Simulation summary

formula & symmetry & case & method & remark & result & lab value \\
\hline
FeRuO4 (001) surface & P2_1/c & top layer O, then O and FeRu & r2SCAN & - & specific surface energy 1.2 J/m² & - \\
Zn2Al & Cmmm & - & PBEsol & - & atomic volume 15 Å^3/atom & - \\
Sc4PtCu2Ag & R-3m & - & r2SCAN & - & average QTAIM charge of Sc 1.56 e; average QTAIM charge of Pt -2.40 e; average QTAIM charge of Cu -1.17 e; average QTAIM charge of Ag -1.51 e & - \\
CaFe2O4 & Cmcm & evaluated at temperature T = 600 K & r2SCAN+U & - & frequency below which phonons contribute 50% of κL 89 1/cm; frequency below which phonons contribute 90% of κL 297 1/cm & - \\
LaZnAs2 (100) surface & P4/nmm & slab thickness = 6.1 Å & r2SCAN & - & mean nearest-neighbour (NN) spacing 2.700 Å; slab thickness between the outermost nuclei 4.371 Å; shortest interatomic distance 2.434 Å & - \\
Ti2Pt2S6TeSe & Cm & lattice parameters set to Sn2Pt2S6TeSe values & r2SCAN+D3(BJ) & - & mean nearest-neighbour (NN) spacing 2.411 Å; mean bond length between the Ti site and its 6 nearest neighbours 2.536 Å & - \\
SrAuGa6 & P4/mmm & - & r2SCAN & - & shear modulus 22.7 GPa; Young's modulus 61.3 GPa; Poisson's ratio 0.35; calculated density 7.24 g cm⁻³; inverse volume compressibility 66.5 GPa; Ranganathan–Ostoja-Starzewski anisotropy index 0.46 & - \\
Sr2AgZn4Al3 & P-4m2 & - & r2SCAN & - & EFG Vzz (Sr) 1.41 ×10²¹ V/m²; asymmetry parameter of the electric field gradient at Sr 0.79; size of the Sr NMR quadrupolar coupling CQ 10.4 MHz; Sr NQR frequency ν_NQR (highest line) 1.64 MHz; EFG Vzz (Ag) 8.92 ×10²¹ V/m²; asymmetry parameter of the electric field gradient at Ag 0.00 & - \\
SrV2O6 & C2/m & oxygen vacancy, most favourable growth environment for this defect, position 4i, (x, y, z) = (0.02, 0, 0.68) & r2SCAN with HSE06 band edges & further charges may be stable; The perfect crystal gains by a distortion that a defect or a carrier set off in another calculation, so it is probably unstable at 0 K, and these numbers are for the undistorted form & formation energy (charge +2, Fermi level at VBM) -3.79 eV; formation energy (charge +1, Fermi level at VBM) -1.62 eV & - \\
VNi4P16 (001) surface & C2/c & top layer V, then P and, on the other side, top layer P, then P and P & r2SCAN & - & surface energy γ̄ (mean of top and bottom surfaces) 1.11 J/m²; average isotropic surface stress (positive = tensile) 0.7 N/m & - \\
CuGaSe1.792S0.208 & I-42d & random substitutional alloy & HSE06 & - & calculated electronic band gap Eg with SOC included 1.39 eV; calculated band gap bowing parameter 0.12 eV & - \\
HfNbC2 & R-3m & - & r2SCAN & - & imaginary part of the interband dielectric function at 0.5 eV 54; imaginary part of the interband dielectric function at 0.75 eV 16; imaginary part of the interband dielectric function at 1 eV 9.7; imaginary part of the interband dielectric function at 1.25 eV 8.1; imaginary part of the interband dielectric function at 1.5 eV 7.0; imaginary part of the interband dielectric function at 2 eV 5.8 & - \\
Zr4PtZn3 & Pmm2 & - & r2SCAN & - & ρλ product along the least favorable axis 42.8 ×10⁻¹⁶ Ω m² & - \\
cubic Nb3Pt(111)/fluorite-type NiSi2(111) & - & - & r2SCAN+rVV10 & - & interfacial work of separation 3.96 J/m²; shortest distance across the interface 2.44 Å; work function of the film minus that of the substrate -0.566 eV & - \\
BaSrCa2O4 & Cmmm & - & PBEsol+D3(BJ) & - & mh* (harmonic average over directions) 0.971 m_e; maximum zone-centre phonon frequency ω_max of the modelled cell 503.6 1/cm & - \\
CaTiO3 & R-3 & - & r2SCAN & - & shear modulus 65.9 GPa; Young's modulus 173 GPa; Poisson's ratio 0.31; calculated density 3.73 g cm⁻³; inverse volume compressibility 148 GPa; Ranganathan–Ostoja-Starzewski anisotropy index 0.85 & CaTiO3 (Pnma): shear modulus 105.5 GPa (polycrystal, pulse-echo ultrasonics); CaTiO3 (perovskite, Pnma): Poisson's ratio 0.25, density 4 g/cm³ (approximate), bulk modulus 177 GPa (adiabatic) \\
ordered Ga0.25Al0.75As & P-43m & biaxial ε∥ = +3%, (001) plane & PBEsol & - & lowest Γ-point phonon frequency excluding acoustic modes (imaginary reported as negative) 82.32 1/cm; lattice thermal conductivity at 300 K, averaged over x, y and z 34.80 W/(m·K); lattice contribution to the thermal conductivity normal to the c axis at 300 K 35.70 W/(m·K); κL along the c axis at 300 K 33.01 W/(m·K); mean κ_lat of the monoisotopic crystal at T = 300 K 35.16 W/(m·K) & - \\
YAu5 & F-43m & - & r2SCAN & - & bulk modulus K 132 GPa & - \\
cubic KMgF3(110) deposited on monoclinic Ga2O3(100) & - & - & r2SCAN+rVV10 with HSE06 band edges & - & valence band discontinuity ΔEv (positive if higher in the film) -3.50 eV; conduction band discontinuity ΔEc (positive if higher in the film) 2.13 eV & - \\
BaPdH2Cl8 & P-1 & - & r2SCAN+rVV10 shifted to the HSE06 gap & - & principal refractive index at 589 nm (axis inclined 23° to c) 2.19; refractive index n at 33° from [100] (λ = 589 nm) 2.27; n(589 nm) at 25° from the b axis 2.33 & - \\
K4Y3NpSe8 & R-3m & - & r2SCAN+rVV10 & - & energy above the hull (EAH) 2 meV atom⁻¹; cohesion energy 4.70 eV per atom; calculated density 4.62 g cm⁻³; formation energy per atom including spin-orbit coupling -1.981 eV per atom & - \\
Ga3Al4N7 & R-3m & In substituting for Ga (site 1 of 2), 16.7% In & DD-RSH-CAM+SOC & - & calculated largest gap near EF 4.563 eV; calculated HOMO-LUMO gap 4.563 eV & - \\
SbAuF6 & R-3 & - & PBEsol & - & calculated density 5.441 g cm⁻³; mean nearest-neighbour (NN) spacing 1.988 Å; unit cell dimension a 5.346 Å; c-axis length 16.00 Å; mean bond length between the Sb site and its 6 nearest neighbours 1.924 Å & - \\
NaAlO2 & I-42d & - & LDA & - & atomic volume 12 Å^3/atom & - \\